r²SCAN run on LaYZn2As2O2 [P4mm] finished: ω_max = 559 cm⁻¹, highest zone-centre LO frequency = 544 cm⁻¹, ⟨ω_ph⟩ = 206 cm⁻¹, Debye temperature Θ_D based on the mean phonon frequency ⟨ω⟩ = 394 K, max. phononic bandgap width = 49 cm⁻¹, zero-point vibrational energy = 38.2 meV per atom
r²SCAN run on monoclinic RuO(PO4) [No. 15], for T = 600 K finished: cubic force at classical thermal amplitudes (% of harmonic) = 20, Γ_4ph as a percentage of Γ_total for heat-carrying phonons = 24, percentage contribution of tunneling to thermal conductivity = 13
r²SCAN run on body-centered cubic Mo, for T = 600 K finished: median heat-carrier MFP = 53 nm, median group velocity v_g of the heat carriers = 3.0 km s⁻¹, median lifetime of heat-carrying phonons = 13 ps
r2SCAN with HSE06 band edges run on Ta on BeTe (110) (remark: this method failed a lab check: a barrier's change between two contacts on one III–V crystal; this method failed a lab check: a barrier's change between two nitrides or other such compounds on Si or Ge) finished: electron Schottky barrier = 1.13 eV, hole Schottky barrier = 1.28 eV
r²SCAN run on tetragonal barium indium germanide Ba2In5Ge3 [No. 115] finished: Fermi-level density of states = 0.32 per eV per atom
r²SCAN run on monoclinic platinum titanium oxide PtTi2O6 [No. 10] finished: average volume per atom = 11 Å^3/atom
PBEsol+DMFT at 600 K with a fixed double counting run on tetragonal strontium titanium vanadium nitride Sr4Ti3VN8 [No. 99], double counting: fixed, bands: pbesol, kelvin: 600 finished: spectral weight on magnetic ions normalised to the total at the poorer edge of the DMFT energy gap, assigned 0 if there is no gap or a broad band sets it = 0.00 %
r2SCAN+U run on monoclinic silver nickel fluoride Ag2NiF8 [No. 14] finished: effective mass of holes in the b direction = 2.9 mₑ, hole effective mass at 11 degrees from the crystallographic a direction = 6.9 mₑ, m_h* (11° from c*) = 31 mₑ
r2SCAN+rVV10 run on rock-salt AgBr [No. 225] finished: sound velocity, longitudinal = 3.13 km s⁻¹, transverse sound speed c_T = 1.27 km s⁻¹, Debye temperature = 146 K [experiment: longitudinal speed of sound = 2.9 km/s, Debye temperature = 144 K]
PBEsol run on B1 LaSb finished: average volume per atom = 34 Å^3/atom [experiment: volume = 34.17 Å³/atom (diffraction)]
r²SCAN run on tetragonal Ni-Zn compound Ni4Zn [No. 87], (110) surface plane, 7.8 Å thin film (remark: doubtful) finished: work function Φ = 4.4 eV
r²SCAN run on tetragonal Sc-Co-Ni compound Sc3CoNi2 [No. 123] finished: saturation magnetisation μ_0M_s = 0.11 T, P(E_F) = 18 %
SevenNet-0 (machine-learned potential) run on tetragonal Sr-Co-Ga compound SrCo2Ga2 [No. 139] finished: lowest zone-centre optic mode frequency (negative when imaginary) = 66.25 cm⁻¹
r²SCAN run on hexagonal La-Fe-Ni-Cu compound LaFeNi3Cu [No. 187] finished: Fermi-level density of states = 0.62 per eV per atom
r²SCAN run on monoclinic palladium germanide Pd5Ge [No. 12] finished: mean atoms-in-molecules (AIM) basin volume for Pd = 15.4 Å3, mean atoms-in-molecules (AIM) basin volume for Ge = 12.6 Å3
r2SCAN+rVV10 with HSE06 band edges run on cubic K2SiF6 (110)/cubic Co3O4 (110) interface finished: valence band offset ΔE_v (positive if lower in Co3O4) = -4.34 eV, conduction band offset ΔE_c (positive if lower in Co3O4) = 2.66 eV
r2SCAN+U run on triclinic CoTe6O13 [No. 2] finished: m_e* (DOS) = 7.8 mₑ, effective density of states in the conduction band at room temperature = 5.5e+20 per cm³, energy offset of the next same-spin conduction band = 0.02 eV, valence-band hole effective mass = 23 mₑ, m_h* (DOS) = 10 mₑ, effective density of states in the valence band at room temperature = 8.1e+20 per cm³
HSE06 run on pirquitasite (Ag2ZnSnS4) [No. 82] finished: computed lowest direct bandgap = 1.692 eV
r²SCAN run on tetragonal ErSF [No. 129] finished: ω_max = 437 cm⁻¹, highest zone-centre LO frequency = 433 cm⁻¹, ⟨ω_ph⟩ = 224 cm⁻¹, Debye temperature Θ_D based on the mean phonon frequency ⟨ω⟩ = 429 K, max. phononic bandgap width = 7 cm⁻¹, zero-point vibrational energy = 41.6 meV per atom
r²SCAN run on hexagonal scandium silver germanide ScAgGe [No. 187] finished: PDOS(E_F) of scandium 3d orbitals per eV per atom of Sc = 0.32, PDOS(E_F) of silver 4d orbitals per eV per atom of Ag = 0.033, PDOS(E_F) of germanium 4s orbitals per eV per atom of Ge = 0.004, PDOS(E_F) of germanium 4p orbitals per eV per atom of Ge = 0.064
r2SCAN+rVV10 run on Tl2CdBr4 [Pbam] finished: EFG tensor eigenvalue V_zz for Tl = -6.20 ×10²¹ V/m², (V_xx − V_yy)/V_zz at the Tl site = 0.38, EFG tensor eigenvalue V_zz for Cd = -4.65 ×10²¹ V/m², (V_xx − V_yy)/V_zz at the Cd site = 0.63
r²SCAN run on Fe2Ni9Zn [P4/mmm] (remark: metallic, and in good metals electrons carry most of the heat) finished: bulk modulus divided by modulus of rigidity = 2.04, longitudinal sound velocity = 6.13 km s⁻¹, transverse wave speed c_T = 3.34 km s⁻¹, average acoustic velocity = 3.72 km s⁻¹, Debye temperature = 500 K, minimal lattice thermal conductivity (k_min) = 1.5 W/(m·K)
r2SCAN+rVV10 run on monoclinic C9H18N2O3S [No. 4] finished: per-atom electron population of the occupied N(2p) states = 3.9, centroid of the occupied N 2p PDOS (E_VBM = 0) = -4.52 eV, per-atom electron population of the occupied S(3p) states = 1.6, centroid of the occupied S 3p PDOS (E_VBM = 0) = -6.70 eV
r²SCAN run on CsCl-type RuAl finished: average linear CTE at 1000 K = 9.1 ppm/°C, average linear CTE at 1300 K = 9.3 ppm/°C
r²SCAN run on tetragonal Cr-Mn-Al compound CrMnAl2 [No. 99] finished: average volume per atom = 14 Å^3/atom
HSE06 run on arsenic replacing silicon at the interface between Pt2Si(001) and Si(001), 1.69×10¹⁴/cm² (remark: the contact is strongly strained; an idealized interface; the same calculation in r2SCAN failed its lab check) finished: energy change on moving the impurity from the main interface site to a substitutional site in the silicon interior = 0.30 eV, energy at the substitutional site in the third Si atomic layer relative to the main interface site = 0.14 eV, dopant energy on the Si lattice site in the second Si atomic layer from the interface, relative to the primary interface site = 0.13 eV, relative energy E_rel on a lattice site in the 1st atomic plane of Si (main interface site taken as zero) = 0.00 eV, energy difference ΔE (Si site in the bulk-like region of Pt2Si minus main interfacial site) = 1.45 eV
r²SCAN run on tetragonal Cs3Li2GaMo4O16 [No. 122] finished: per-atom electron population of the occupied Cs(5p) states = 5.9, centroid of the occupied Cs 5p PDOS (E_VBM = 0) = -5.40 eV, per-atom electron population of the occupied Ga(4s) states = 0.4, centroid of the occupied Ga 4s PDOS (E_VBM = 0) = -6.01 eV, per-atom electron population of the occupied Ga(4p) states = 0.8, centroid of the occupied Ga 4p PDOS (E_VBM = 0) = -3.72 eV
r²SCAN run on tetragonal lanthanum nickel iridium germanide LaNiIrGe2 [No. 119] finished: mean imaginary part of the interband dielectric function from 800 to 2500 nm = 26
HSE06 run on monoclinic strontium calcium zirconium nitride SrCa2Zr3N6 [No. 12] finished: highest Gamma-point phonon wavenumber of the calculated cell = 621.9 cm⁻¹, excess enthalpy over a mechanical mixture of R-3m CaZrN2 and R-3m SrZrN2 = 13.87 meV per atom
HSE06 + SOC run on rhombohedral KZn4Sb3O12 [No. 146], electrons finished: max. power factor/τ (T = 300 K) = 2.3 ×10¹⁰ W/(m K² s), max. power factor/τ (T = 600 K) = 6.3 ×10¹⁰ W/(m K² s), max. power factor/τ (T = 900 K) = 11 ×10¹⁰ W/(m K² s)
r²SCAN run on chalcopyrite MgGeP2 finished: computed logarithmic volume derivative of the minimum direct bandgap = 2.86 eV, bulk modulus = 71.2 GPa
r²SCAN run on CaTi4Ir5 [P4/mmm] finished: PDOS(E_F) of calcium 3d orbitals per eV per atom of Ca = 0.23, PDOS(E_F) of titanium 3d orbitals per eV per atom of Ti = 0.96, PDOS(E_F) of iridium 5d orbitals per eV per atom of Ir = 0.34